Simulation summary

Within HSE, Li2 O6 Te1 W1 (#146) is found to have a calculated band gap Eg of 4.20 eV.

Within r²SCAN, Ca2MnAs2 (P42/mcm) is found to have a V/N of 23.9 Å3/atom.

ordered Sn0.375Si0.125Ge0.5 (#215) was studied in DFT-LDA, where its density of states within about 0.4 eV of the Fermi energy equals 0.082 states/eV per atom.

Be1 Co1 Ga2 Th1 (#107) was studied in r²SCAN, where its largest site-resolved magnetic moment equals 1.27 μ_B, its Js equals 0.00 T, its magnitude of the spin polarization at the Fermi level equals 0.0 % and its energy of the lowest non-ferromagnetic order relative to the ferromagnetic state equals -31 meV per magnetic atom.

Ag2 Cu1 Ti1 (#156) was studied in PET-OMat-S (machine-learned potential), where its lowest zone-center optical phonon frequency (negative if imaginary) equals 49.42 cm-1.

Mg1 Se3 Zn2 (#119) was studied in PET-OMAD-S (machine-learned potential), where its ΔEf equals -0.84 eV/atom.

ScZrB2 (R3m) was studied in r²SCAN, where its ΔEf equals -0.69 eV/atom.

A free-standing 2D crystal of Nb1 Se1 Te1 (#186) (3L) was studied in rev-vdW-DF2, where its cleavage energy Ecl equals 0.42 J/m^2.

Within PET-MAD-S 1.6+D3(BJ) (machine-learned potential), ordered Mg0.5Zn0.5Se (#156) is found to have an elastic modulus C44 of 17.29 GPa, a Poisson's ratio from the Hill-averaged bulk and shear moduli of 0.328, a vL (polycrystal) of 4.415 km/s, a vt (polycrystal) of 2.236 km/s and an elastic-constant Debye temperature TD of 258.3 K.

C1 Hf1 N2 Zr2 (#139) was studied in GGA-PBEsol, where its compression modulus equals 263 GPa.

Within PBE0@PBE, As2 B1 Ga1 (#160) (+1.6% (0001) biaxial strain) is found to have a calculated band gap Eg of 1.56 eV.

Ca4 Cd3 Pd1 (#123) was studied in r²SCAN, where its net magnetic moment μ equals 0.00 μB per atom.

Al1 Au2 Ti1 (#225) (lattice parameters set to TiCu2Al values) was studied in GGA-PBEsol, where its calculated band gap Eg equals 0.00 eV.

Within SevenNet-0 (machine-learned potential), c-BN (+0.5% (111) biaxial strain) is found to have a V/N of 6.0 Å3/atom. When unstrained BN (F-43m) is measured, the volume is 5.91 Å³/atom (diffraction).

Within r²SCAN, LiZnAsO4·H2O (#33) is found to have a density ρ of 3.29 g cm⁻³, a decomposition energy (negative if stable) of 15 meV per atom and a crystal binding energy relative to isolated atoms of 4.02 eV/atom.

Br1 In1 Pb2 Se2 (#156) was studied in r²SCAN+rVV10, where its calculated band gap Eg equals 0.35 eV.

Within r²SCAN, Ge1 Pt1 Se1 (#29) is found to have a V/N of 18.6 Å3/atom. Measurements on Ge1 Pt1 Se1 (Pca21) find a volume of 18.24 Å³/atom (diffraction).

Within r²SCAN+D4, C4 Cu1 N3 (#31) is found to have a calculated band gap Eg of 2.50 eV.

Within PBE+D3(BJ), a free-standing 2D crystal of ordered InSe0.5S0.5 (#156) (4L) is found to have a cleavage energy Ecl of 0.32 J/m^2.

VW3 (Fm-3m) was studied in PET-OMAD-S (machine-learned potential), where its Hill-averaged shear modulus GH equals 99.55 GPa, its Hill-averaged Young's modulus equals 265.5 GPa, its Γ-point frequency of the computational cell's topmost phonon branch equals 263.3 cm-1, its mixing energy relative to V and W in the Im-3m structure equals -73.96 meV per atom, its Poisson's ratio from the Hill-averaged bulk and shear moduli equals 0.333 and its vL (polycrystal) equals 4.894 km/s.

The (10-10) surface of YRe2 (P63/mmc) (9.4 Å film) was studied in GGA-PBE, where its calculated band gap Eg equals 0.00 eV. In the lab, bulk YRe2 (C14, P63/mmc) shows a band gap of 0 eV (a metal, no gap).

SbAsP2Se6 (P1) was studied in HSE, where its calculated minimum vertical gap between the valence and conduction bands equals 1.53 eV.

Within GGA-PBE, As1 B3 N2 (#119) (-1.6% (001) biaxial strain) is found to have a calculated band gap Eg of 0.42 eV.

N3 Nb1 Ta1 Ti1 (#107) was studied in r²SCAN, where its density of states within about 0.2 eV of the Fermi energy equals 0.430 states/eV per atom, its direction-averaged Drude plasma frequency equals 8.795 eV, its Drude plasma frequency for light polarized in the basal plane equals 9.536 eV, its ħω_p,c equals 7.084 eV, its orientationally averaged ρλ figure of merit equals 5.534 10⁻¹⁶ Ω m² and its resistivity–mean free path product in the basal plane equals 4.816 10⁻¹⁶ Ω m².

tetragonal SiS2 (I-42d) was studied in PBE0@PBE, where its calculated min. direct gap equals 4.798 eV.

Within r²SCAN+U, Co1 F4 Mn1 (#3) is found to have a V/N of 12.1 Å3/atom.

K3 Sb2 (#12) was studied in r²SCAN+rVV10, where its density ρ equals 2.88 g cm⁻³, its decomposition energy (negative if stable) equals 38 meV per atom, its crystal binding energy relative to isolated atoms equals 2.20 eV/atom and its density of states at the Fermi level equals 0.10 per eV per atom.

La1 Mn1 O1 Y2 (#123) was studied in r²SCAN, where its density ρ equals 5.58 g cm⁻³, its decomposition energy (negative if stable) equals 110 meV per atom, its crystal binding energy relative to isolated atoms equals 4.85 eV/atom and its density of states at the Fermi level equals 0.81 per eV per atom.

Within VASP (PBEsol), GaSe with 50% InSe, doped with 10^17.55 cm⁻³ Zn, grown at 650 °C with anion share 1 (remark: in holes, at the solubility limit) is found to have a log10 of the doping limit in cm⁻³ of 17.23.

Within r²SCAN+rVV10, half-Heusler LuPtSb is found to have a ΔEf of -1.30 eV/atom.

Within r²SCAN, B1 Mg1 O4 Sc1 (#11) is found to have a density ρ of 3.35 g cm⁻³ and a crystal binding energy relative to isolated atoms of 6.51 eV/atom. As measured, B1 Mg1 O4 Sc1 (warwickite, Pnma) has a density of 3.325 g/cm³ (X-ray diffraction).

Within r²SCAN, Ba1 O3 Pt1 (#62) is found to have a density ρ of 8.16 g cm⁻³ and a crystal binding energy relative to isolated atoms of 4.99 eV/atom.